First-principles data

At the r2SCAN+D4 level, CuScCl4 (P2/c) shows a volume of 23.0 Å3/atom.
At the PET-OMAD-S (machine-learned potential) level, rock-salt LaAs (Fm-3m) shows a volume of 28.9 Å3/atom. In the lab, it shows a volume of 28.72 Å³/atom (diffraction).
According to DFT (PBEsol), L12 ZrAl3 (Pm-3m) has a volume of 16.9 Å3/atom. Experimentally, ZrAl3 (I4/mmm) has a volume of 17.28 Å³/atom (diffraction).
At the DFT (PBEsol) level, YRh5 (P6/mmm) shows a volume of 16.3 Å3/atom. In the lab, YRh5 (P6/mmm) shows a volume of 16.38 Å³/atom (diffraction).
According to DFT (PBE), HfTa2CN2 (P3m1) has a volume of 11.3 Å3/atom.
At the DFT (r2SCAN) level, V3Re4Si (R-3m) shows a volume of 13.6 Å3/atom.
At the DFT (r2SCAN) level, ordered AlAs0.5Sb0.5 (P-4m2) (biaxial ε_∥ = -0.75%, (001) plane) shows a volume of 25.9 Å3/atom.
At the PET-OMat-S+D3(BJ) (machine-learned potential) level, MgO (Fm-3m) (at 9 GPa) shows a volume of 8.9 Å3/atom. Measurements on MgO (Fm-3m) at ambient pressure find a volume of 9.28 Å³/atom (77 K, diffraction).